## P63/mmc C(0001) on P212121 BaGeO3(001)
r2SCAN+rVV10 results
remark: this method failed a lab check: work of separation
work of separation W_sep: 0.34 J/m2

## Ga2Ca3N4 [C2/m, No. 12]
r2SCAN results
electronic contribution to the dielectric constant: 5.61
ionic dielectric constant ε_ion: 9.67
index of refraction: 2.37
Δn: 0.276
sub-bandgap reflectance: 0.165
optical polarizability: 18.8 Å³ per formula unit

## RuRe3Y2 [P63/mmc, No. 194], spin-orbit: if heavy
Eliashberg theory (on r2SCAN's linear response, with PBEsol's spin-orbit correction) results
isotropic Eliashberg T_c: 4.6 K
anisotropic Eliashberg Tc with the r2SCAN functional (incl. SOC correction, if any): 4.9 K
electron-phonon coupling constant λ: 0.73
logarithmic average phonon frequency ω_log in r2SCAN, including any spin-orbit correction: 13.8 meV
r2SCAN electronic specific heat coefficient γ, including any spin-orbit correction: 19.55 mJ/(mol K²)
intrinsic London penetration depth from r²SCAN, with any correction for spin-orbit coupling: 73 nm

## Al2MgO4 spinel [Fd-3m, No. 227]
PBE+D3 results
longitudinal wave velocity v_l: 9.51 km/s
transverse elastic wave velocity: 5.27 km/s
θ_D: 811 K
lab value: longitudinal speed of sound = 9.82 km/s (Voigt-Reuss-Hill average of measured elastic constants), transverse speed of sound = 5.65 km/s (spinel, isotropic polycrystalline average), Debye temperature = 862 K (300 K, from elastic constants, derived from measured elastic moduli at T)

## NbTaHf2C4 [P2/m, No. 10]
PET-OMat-S (machine-learned potential) results
G_VRH: 183.6 GPa
VRH Young's modulus: 446.8 GPa
isotropic Poisson ratio (VRH): 0.217
polycrystalline longitudinal elastic wave velocity v_l: 6.538 km/s
transverse acoustic velocity v_T in polycrystalline form: 3.931 km/s
θ_D from elastic constants: 567.6 K

## AuSc4C2Sb [P-6m2, No. 187]
r2SCAN results
volume: 17.4 A^3/atom

## KBa3Hf2NbO10 [Amm2]
r2SCAN results
Wulff-averaged surface energy: 0.62 J/m2
percentage area of the main crystallographic form in the equilibrium habit: 60 %
equilibrium morphology flatness: 2.66

## Cr3GaMn2Se8 [R-3m, No. 166]
r2SCAN results
Mn RMS displacement per axis at 298 K: 0.097 Å
Ga RMS displacement per axis at 298 K: 0.105 Å
Cr RMS displacement per axis at 298 K: 0.084 Å
Se RMS displacement per axis at 298 K: 0.088 Å

## amorphous tin indium oxide (In/(Sn+In) = 0.41)
r2SCAN results
remark: a learned potential made the glass
dielectric constant κ (static): 14.7

## RhLi4H6 [R-3c, No. 167]
r2SCAN results
450 nm reflectance: 5 %
550 nm reflectance: 19 %
633 nm reflectance: 77 %
650 nm reflectance: 78 %

## NaVAsO7C [P21, No. 4]
r2SCAN+U results
per-atom electron population of the occupied V(3d) states: 2.9
vanadium 3d band centre (filled states only, valence band top at zero): -3.12 eV
per-atom electron population of the occupied C(2p) states: 1.4
carbon 2p band centre (filled states only, valence band top at zero): -5.98 eV
per-atom electron population of the occupied As(4s) states: 0.5
arsenic 4s band centre (filled states only, valence band top at zero): -9.57 eV

## CuYPbS3 [Pnma, No. 62], temperature: 300 K
r2SCAN results
a-axis lattice thermal conductivity of a single 100 nm grain: 0.69 W/mK
κ_L ∥ b (within one 100 nm grain): 0.98 W/mK
phonon thermal conductivity in the c direction inside one 100 nm grain: 0.31 W/mK

## PtHfS4 [P-3m1, No. 164], under biaxial strain of -2% in the (0001) plane
SevenNet-0+D3(BJ) (machine-learned potential) results
lowest zone-center optical phonon frequency (negative if imaginary): 23.06 1/cm

## double perovskite OsSm2LiO6, temperature: 600 K
r2SCAN results
a-axis lattice thermal conductivity of a single 100 nm grain: 1.7 W/mK
κ_L ∥ b (within one 100 nm grain): 1.6 W/mK
phonon thermal conductivity in the c direction inside one 100 nm grain: 1.7 W/mK

## Sn3PbO8 [Cmmm, No. 65]
r2SCAN+rVV10 results
ΔH_f: -1.71 eV atom⁻¹

## WNb2Ta [P4/mmm, No. 123]
r2SCAN results
ε_2 at 0.5 eV excluding the intraband (Drude) term: 36
ε_2 at 0.75 eV excluding the intraband (Drude) term: 11
ε_2 at 1 eV excluding the intraband (Drude) term: 8.2
ε_2 at 1.25 eV excluding the intraband (Drude) term: 9.7
ε_2 at 1.5 eV excluding the intraband (Drude) term: 13
ε_2 at 2 eV excluding the intraband (Drude) term: 20

## La2Fe12P7 [Pm]
r2SCAN results
per-atom electron population of the occupied La(5d) states: 2.6
lanthanum 5d band centre (filled states only, Fermi level at zero): -3.58 eV
per-atom electron population of the occupied La(4f) states: 0.3
lanthanum 4f band centre (filled states only, Fermi level at zero): -2.26 eV
per-atom electron population of the occupied Fe(3d) states: 6.8
iron 3d band centre (filled states only, Fermi level at zero): -2.90 eV

## GaSc6P2Se3 [C2/m, No. 12]
r2SCAN results
maximum ρλ over the transport axes: 35.7 ×10⁻¹⁶ Ω m²

## PbSrCl4 [P4/mmm, No. 123], at the lattice parameters of BaPbCl4
HSE06 results
calculated E_gap: 4.37 eV

## Ni2MgY6 [Immm, No. 71]
r2SCAN results
real relative permittivity (n² − k²) at 633 nm: -4.3
imaginary permittivity ε″ at 633 nm: 16

## amorphous Hf74Y15Ti11 oxide
r2SCAN+rVV10 results
remark: a learned potential made the glass; this method failed its lab check; its conductivities tend to be low
Allen-Feldman thermal conductivity at 600 K: 1.01 W/mK

## HgV2P4O14 [P-1, No. 2]
r2SCAN+U shifted to the HSE06 gap results
refractive index at 589 nm in a direction 39° from the a axis: 1.77
real part of the refractive index at 589 nm with the electric field 49° off the b axis: 1.80
real part of the refractive index at 589 nm with the electric field 42° off the b axis: 1.86

## AuAgPdFe [P4mm, No. 99]
r2SCAN results
mean atoms-in-molecules (AIM) charge on Fe: 0.71 e
mean atoms-in-molecules (AIM) charge on Pd: -0.40 e
mean atoms-in-molecules (AIM) charge on Ag: 0.12 e
mean atoms-in-molecules (AIM) charge on Au: -0.43 e

## Cr4Ta2C3As3 [C2/c, No. 15]
r2SCAN results
d_NN(Cr–C): 2.12 Å
d_NN(Ta–C): 2.15 Å
d_NN(Cr–As): 2.53 Å

## Y2OS2 [P21/c, No. 14], positive charge carriers (holes)
HSE06 + SOC results
peak τ-scaled power factor σS²/τ at 300 K: 7.0 ×10¹⁰ W/(m K² s)
peak τ-scaled power factor σS²/τ at 600 K: 18 ×10¹⁰ W/(m K² s)
peak τ-scaled power factor σS²/τ at 900 K: 29 ×10¹⁰ W/(m K² s)

## vertical PbI2/MoO3 heterostructure of monolayers
r2SCAN+rVV10 results
remark: unreliable, as it has next to no gap
E_b: 6.94 meV/Å^2
interlayer spacing: 3.18 Å

## Li9NO3 [Pm-3m, No. 221]
PBEsol results
bulk modulus B: 74 GPa

## hexagonal MoS2(0001) on thortveitite-type In2Si2O7(110)
r2SCAN+rVV10 with HSE06 band edges results
VBO (MoS2 relative to In2Si2O7): 2.81 eV
CBO (MoS2 relative to In2Si2O7): -0.523 eV

## tetragonal SnF2, positive charge carriers (holes)
HSE06 + SOC results
thermoelectric power at 600 K and a carrier density of 1e+18 cm⁻³: 619 μV K⁻¹
thermoelectric power at 600 K and a carrier density of 1e+19 cm⁻³: 421 μV K⁻¹
thermoelectric power at 600 K and a carrier density of 1e+20 cm⁻³: 230 μV K⁻¹
thermoelectric power at 600 K and a carrier density of 1e+21 cm⁻³: 80 μV K⁻¹

## GeSe0.875Te0.125 [Pnma, No. 62], random solid solution
r2SCAN+rVV10 results
mean nearest-neighbour Ge–Se distance: 2.56 Å
mean nearest-neighbour Ge–Te distance: 2.74 Å

## ordered Hg0.2Cd0.8Te [R3m, No. 160]
r2SCAN + SOC results
remark: The undoped crystal's own electrons and holes change the coefficient by 10 μV/K or more up to 10¹⁸ per cm³ at 600 K and up to 10¹⁹ at 900 K, and the second set's often at heavier doping and lower temperature too. Those values, of which some even have their sign reversed, hang on the gap, and on giving electrons and holes the same relaxation time. r2SCAN usually makes a gap too narrow. HSE06 gives these bands a gap of 0.75 eV
intrinsic thermopower at 300 K: -508 μV K⁻¹
intrinsic thermopower at 600 K: -277 μV K⁻¹
intrinsic thermopower at 900 K: -197 μV K⁻¹

## spinel Cr2HgO4
r2SCAN + SOC results
m_orb(Hg) for M ∥ a: -0.002 Bohr magnetons
m_orb(Cr) for M ∥ a: -0.028 Bohr magnetons